Computed values

Task: estimate the PBEsol result for monoclinic TaGaO4 (space group C2/m).
Answer: low-frequency dielectric constant 13.8

Task: estimate the r2SCAN with spin–orbit coupling result for monoclinic Sc2BiTl3Se6 (space group C2/m).
Answer: spin splitting of the valence band 0.00 meV, linear spin-splitting coefficient for holes 0.00 eV Å, conduction-band spin splitting 0.00 meV and conduction band spin splitting parameter αc 0.00 eV Å

Task: estimate the r2SCAN result for orthorhombic SnAu (space group Pnma).
Answer: intrinsic resistivity at 300 K 15.0 uOhm cm
Measurements on SnAu (P63/mmc) find a resistivity of 11.1 μΩ cm (298 K).

Q: What does r2SCAN give for stannite HgCu2GeS4?
A: The rigidity modulus is 29 GPa and the tensile modulus is 77 GPa.

Q: What does r2SCAN+rVV10 give for orthorhombic PtCa4 (space group Cmce)?
A: The bulk elastic modulus is 23 GPa.

Task: estimate the r2SCAN+D3(BJ) result for laitakarite (Bi4Se3) (space group R-3m) (+1% biaxial strain in the (10-10) plane).
Answer: computed band gap 0.00 eV

Q: What does r2SCAN give for hexagonal Sn3Zr5(0001) (space group P6_3/mcm) (top layer Zr3Sn3, then 2 Zr and, on the other side, top layer 2 Zr, then Zr3Sn3)?
A: The surface energy averaged over both terminations is 1.61 J m⁻² and the directionally averaged mean tensile surface stress f is 1.6 N/m.

Task: estimate the HSE06 with spin–orbit coupling result for Si0.34375Ge0.65625/Si0.75Ge0.25 on Si0.53125Ge0.46875(110).
Answer: band offset CBM(Si0.75Ge0.25) − CBM(Si0.34375Ge0.65625) -0.202 eV, band offset VBM(Si0.34375Ge0.65625) − VBM(Si0.75Ge0.25) 0.340 eV, computed bandgap of Si0.34375Ge0.65625 0.862 eV and computed bandgap of Si0.75Ge0.25 1.000 eV

Q: What does PBEsol+DMFT give for a neutral vacancy on the hafnium sublattice (V_Hf) in trigonal MnHf2Ba3O9 (space group P-3m1) (30 atoms per supercell)?
A: The maximum PM-phase persistent d-shell moment is 2.915 μB and the maximum instantaneous local moment of a d shell is 3.153 μB.

Q: What does HSE06 give for hexagonal Ag2Pt3Ba (space group P6/mmm)?
A: The wavenumber of the lowest-lying optical phonon at the Brillouin zone centre (negative if imaginary) is 18.46 1/cm.

Task: estimate the HSE06 result for a tantalum-on-lutetium antisite (Ta_Lu) in M'-TaLuO4.
Answer: (2+/+) charge transition level above the VBM 4.03 eV, (2+/+) charge transition level below the CBM 1.72 eV, (+/0) charge transition level above the VBM 4.94 eV, (+/0) charge transition level below the CBM 0.81 eV, (0/−) charge transition level above the VBM 4.98 eV and (0/−) charge transition level below the CBM 0.77 eV

Task: estimate the r2SCAN result for TaMo2 (space group I4/mmm).
Answer: 5d-projected local density of states at the Fermi level per eV per tantalum atom 0.29 and 4d-projected local density of states at the Fermi level per eV per molybdenum atom 0.28

Task: estimate the r2SCAN result for rhombohedral RhRbO2 (space group R-3m) (remark: without LO-TO splitting).
Answer: ω_max(Γ) 497 1/cm

Task: estimate the r2SCAN result for monoclinic HfAc2CaO6 (space group P2_1/c).
Answer: zz component of the Ca electric-field-gradient tensor in its principal axis system 0.61 ×10²¹ V/m², quadrupole asymmetry parameter for calcium 0.58, absolute value of the nuclear quadrupole coupling constant of calcium 0.606 MHz, highest pure quadrupole resonance frequency of calcium 0.125 MHz, zz component of the Ac electric-field-gradient tensor in its principal axis system -27.9 ×10²¹ V/m² and quadrupole asymmetry parameter for actinium 0.17

Task: estimate the r2SCAN result for cubic MgBiSrBaO6 (space group F-43m).
Answer: 5d-projected local density of states at the Fermi level per eV per barium atom 0.030, 4d-projected local density of states at the Fermi level per eV per strontium atom 0.044, 6s-projected local density of states at the Fermi level per eV per bismuth atom 0.00, 6p-projected local density of states at the Fermi level per eV per bismuth atom 0.012 and 2p-projected local density of states at the Fermi level per eV per oxygen atom 0.80

Task: estimate the r2SCAN with spin–orbit coupling result for cubic Fe2TaTi (space group Fm-3m).
Answer: μ₀M_spin 0.22 T

Task: estimate the r2SCAN+U+rVV10 result for Tl2NiCl8 (space group C2/m).
Answer: formation enthalpy -0.89 eV/atom

Q: What does r2SCAN+rVV10 with HSE06 band edges give for Pmmn Cu3Al(100) on I4/mmm Ca4As2O(101) (remark: this method failed a lab check: a barrier's change between two metals on one substrate)?
A: The barrier height ΦBn is 0.858 eV and the barrier height ΦBp is 1.00 eV.

Task: estimate the HSE06 result for substitutional silver on the tungsten site (Ag_W) in 2H-WSe2.
Answer: 0–0 transition energy for electron capture starting from charge state 0 0.83 eV, relaxation energy for electron capture in charge state 0 0.10 eV, average phonon energy ⟨ħω⟩ for electron trapping at a defect of charge 0 22 meV, Huang–Rhys factor (lower bound) for electron capture in the 0 charge state 4.6, classical nonradiative multiphonon (NMP) barrier for electron capture in charge state 0 1.27 eV and photoluminescence peak energy for radiative recombination of a conduction-band electron with the defect in charge state 0 0.73 eV

Q: What does MACE-MPA-0 (machine-learned potential) give for monoclinic Hg4SSe3 (space group Cm)?
A: The formation enthalpy is -0.19 eV/atom.

Task: estimate the HSE06 result for cubic HgO (space group Pm-3n) (using the CdO cell parameters) (remark: doubtful: the k-mesh, or the interpolation on it, may be too coarse).
Answer: computed minimum direct band gap 0.159 eV

Task: estimate the HSE03 result for rhombohedral Rh2CoSe3S (space group R-3m).
Answer: computed band gap 0.00 eV

Q: What does r2SCAN+rVV10 give for monoclinic C12H18BaN8O10 (space group C2)?
A: The bulk-to-shear modulus ratio is 2.64, the longitudinal sound velocity is 4.42 km s⁻¹, the transverse sound velocity is 2.22 km s⁻¹, the average sound velocity is 2.49 km s⁻¹, the characteristic Debye temperature Θ is 353 K and the glass limit of κ_lat is 1.1 W/m·K.

Q: What does r2SCAN give for rhombohedral TlGaF6 (space group R-3)?
A: The electron band mass is 0.57 m_0.

Task: estimate the PBEsol result for SrSi2 (space group P63/mmc).
Answer: Debye temperature derived from elastic moduli 328.1 K
Experimentally, SrSi2 (P4332) has a Debye temperature of 380 K (polycrystal, from elastic constants, quoted from Hashimoto et al.).

Task: estimate the r2SCAN+rVV10 result for Sr2ZnSnSe5 (space group Cmc21).
Answer: Zn 3d PDOS per atom integrated over occupied states 10, zinc 3d band centre (filled states only, valence band top at zero) -6.37 eV, Sn 5s PDOS per atom integrated over occupied states 1.3, tin 5s band centre (filled states only, valence band top at zero) -7.68 eV, Sn 5p PDOS per atom integrated over occupied states 2.0 and Se 4p PDOS per atom integrated over occupied states 5.0

Q: What does r2SCAN give for L12 NiPt3 (+4.5% [110]/[001] shear strain)?
A: The nearest-neighbor distance averaged over all atoms is 2.681 Å, the minimum first-shell distance around Pt is 2.681 Å and the distance from Pt to its farthest first-shell neighbor is 2.768 Å.

Task: estimate the HLE17 result for rhombohedral AlGa3N3P (space group R3m).
Answer: computed band gap 0.52 eV

Q: What does ensemble Monte Carlo (on r2SCAN's valleys corrected by HSE06) give for rhombohedral Sn2O3 (space group R-3) (remark: still rising where the simulation ends)?
A: The electron vd,max is 1.23 10⁷ cm/s.

Task: estimate the r2SCAN+rVV10 with HSE06 band edges result for Se on P's site in NaP15 (space group P-1) (site 2i at 0.11 0.91 0.35).
Answer: (+/0) charge transition level above the VBM 1.48 eV, (+/0) charge transition level below the CBM 0.56 eV, (0/−) charge transition level above the VBM 1.79 eV and (0/−) charge transition level below the CBM 0.25 eV

Q: What does r2SCAN with HSE06 band edges give for a vacancy on the germanium sublattice (V_Ge) in orthorhombic SnGe3O8 (space group Immm) (Wyckoff site 2b, x = 0, y = 0.5, z = 0.5) (remark: further charges may be stable)?
A: The (2+/+) charge transition level above the VBM is 0.20 eV, the (2+/+) charge transition level below the CBM is 3.07 eV, the (+/0) charge transition level above the VBM is 1.10 eV, the (+/0) charge transition level below the CBM is 2.18 eV, the (0/2−) charge transition level above the VBM is 1.69 eV and the (0/2−) charge transition level below the CBM is 1.59 eV.

Q: What does r2SCAN+U give for 6H-CrBaO3 (remark: metallic, and in good metals electrons carry most of the heat)?
A: The bulk-to-shear modulus ratio is 1.88, the longitudinal sound velocity is 6.37 km s⁻¹, the transverse sound velocity is 3.55 km s⁻¹, the average sound velocity is 3.96 km s⁻¹, the characteristic Debye temperature Θ is 507 K and the glass limit of κ_lat is 1.4 W/m·K.